DFT results

At the r²SCAN level, ordered Hf0.5Zr0.5Pd2Al (space group P-6m2) shows an absorption of a small sphere in water (400 to 700 nm) of 12 μm²/μm³ and an absorption of a small sphere in water (700 to 1350 nm) of 9.6 μm²/μm³.
At the r²SCAN level, double perovskite La2MgSnO6 shows a strongest infrared line of 358 cm-1, a strongest infrared line's intensity of 1266 km/mol, a total infrared intensity of 8072 km/mol and a highest polar longitudinal frequency of 652 cm-1.
According to r2SCAN+rVV10, Y8Ge3TeSe4 (space group R-3m) has a nearest neighbours (Y–Ge) of 2.86 Å, a nearest neighbours (Y–Se) of 2.87 Å and a nearest neighbours (Y–Te) of 3.00 Å.
At the r2SCAN with spin–orbit coupling level, holes in tetrapotassium orthosilicate (space group P21/c) (remark: The holes are so heavy that they may hop rather than move in bands, which the calculation assumes) shows a Seebeck coefficient at 900 K (doping 1e+18 per cm³) of 852 μV/K, a Seebeck coefficient at 900 K (doping 1e+19 per cm³) of 654 μV/K, a Seebeck coefficient at 900 K (doping 1e+20 per cm³) of 456 μV/K and a Seebeck coefficient at 900 K (doping 1e+21 per cm³) of 256 μV/K.
At the HSE06 with spin–orbit coupling level, holes in KNaSO4 (space group P3m1) (remark: The holes are so heavy that they may hop rather than move in bands, which the calculation assumes) shows a Seebeck coefficient at 300 K (doping 1e+18 per cm³) of 811 μV/K, a Seebeck coefficient at 300 K (doping 1e+19 per cm³) of 613 μV/K, a Seebeck coefficient at 300 K (doping 1e+20 per cm³) of 414 μV/K and a Seebeck coefficient at 300 K (doping 1e+21 per cm³) of 214 μV/K.
According to r2SCAN+rVV10, K2TiGeS5 (space group Cmc21) has an energy above hull of 39 meV/atom, a cohesive energy of 4.12 eV/atom and a density of 2.74 g/cm³.
According to r2SCAN+rVV10, SnIrS4 (space group C2/m) has an exfoliation energy of 23.3 meV/Å², an exfoliation energy of 88 meV/atom, an exfoliation energy from a better stacking of 29.6 meV/Å², a layer states at Fermi level of 0.53 per eV per atom and a layer work function of 6.48 eV.
At the r²SCAN level, VMoCr2 (space group Fm-3m) shows an interband ε2 (0.5 eV) of 43, an interband ε2 (0.75 eV) of 24, an interband ε2 (1 eV) of 23, an interband ε2 (1.25 eV) of 22, an interband ε2 (1.5 eV) of 20 and an interband ε2 (2 eV) of 33.
According to HSE, CdP2 (space group Pna21) (+1.2% biaxial strain in the (001) plane) has a lattice constant a of 10.06 Å, a lattice constant b of 5.504 Å, a lattice constant c of 5.149 Å, a density of 4.062 g/cm³, a mean distance to the nearest neighbour of 2.311 Å and a shortest distance from P to its first shell of neighbours of 2.174 Å. Measurements on CdP2 (Pna21) find a = 9.9, b = 5.408, c = 5.171 Å (diffraction, on the paper's own axes). Measurements on unstrained CdP2 (α, Pna21) find a density of 4.18 g/cm³ (single crystal, X-ray).
According to r²SCAN, Pt_{Au} (next to 6 Au and 6 Cu) in Au7Cu2 (space group P-31m) (1/21 substitution) (remark: doubtful) has a density of states within about 0.4 eV of the Fermi level of 0.241 states/eV per atom.
At the LDA level, delafossite CuAlO2 (space group R-3m) (+2% uniaxial strain along [0001]) (remark: doubtful) shows a hole mass (harmonic mean over directions) of 1.793 m_e. Measurements on unstrained CuAlO2 (delafossite 3R, R-3m) find a hole mass of 0.9 m_e (single crystal, in the basal plane, 300 K, ARPES).
According to r2SCAN+rVV10, AgAuRu2Se5 (space group P21/c) has a magnetic moment of 0.00 μB/atom.
At the HSE level, Te_{Zn} in ordered Cd0.8Zn0.2Te (space group R3m) shows a transition level above valence band (-1/-2) of 1.45 eV and a transition level below conduction band (-1/-2) of 0.12 eV.
According to r²SCAN, Mg13In3 (space group Amm2) (remark: metallic, and in good metals electrons carry most of the heat) has a bulk over shear modulus of 2.52, a longitudinal sound speed of 4.61 km/s, a transverse sound speed of 2.35 km/s, a mean sound speed of 2.63 km/s, a Debye temperature of 277 K and a minimum lattice thermal conductivity of 0.65 W/(m K).
According to rev-vdW-DF2, AgPS (space group Pnma) has a volume of 20.8 Å³/atom.
At the r²SCAN level, Ba10Ge7O3 (space group P-6m2) shows a states at the Fermi level of 0.37 per eV per atom.
According to HSE, the (010) surface of CrH16C8O2Br2 (space group P-1) (top layer a half layer of H, then a half layer of H and HC, from the bulk band edges) has a surface electron affinity of 1.00 eV.
At the r2SCAN+rVV10 with HSE06 band edges level, a tetragonal ZrO2(001)/cubic MgAl2O4(100) heterostructure shows a valence offset (film less substrate) of 0.916 eV and a conduction offset (film less substrate) of -0.661 eV.
According to r2SCAN+rVV10, single-layer MoTe2 supported on VSe2 has a unrelaxed work of separation of 0.312 J/m², a spacing of 3.57 Å, a work function of the contact of 5.19 eV and a change of vacuum level on adding the sheet of -0.300 eV.
At the GGA-PBEsol level, LaScO3 (space group R-3) shows a volume of 14.1 Å³/atom. As measured, LaScO3 (Pnma) has a volume of 13.31 Å³/atom (diffraction).
According to r²SCAN, Tl2ZrF6 (space group P42/mnm) has an electron density of states mass of 2.3 m_e, an effective density of conduction states at 300 K of 9e+19 per cm³, a distance to the next conduction band of 0.00 eV, a hole mass of 1.5 m_e, a hole density of states mass of 1.5 m_e and an effective density of valence states at 300 K of 4.5e+19 per cm³.
According to r2SCAN+rVV10, C14H18Cl2N2O2 (space group P-1) has a hole mass (at 12° from [111]) of 2.7 m_e, a hole mass (at 18° from [1−10]) of 4.3 m_e and a hole mass (at 30° from [11−1]) of 7.0 m_e.
At the GGA-PBEsol level, Cd2GeSiAs4 (space group I-4) shows a bulk modulus of 63 GPa.
According to HISS, the (11-20) surface of Ge6SiC (space group R3m) (3.8 Å thick film) has a calculated smallest direct gap of 1.282 eV.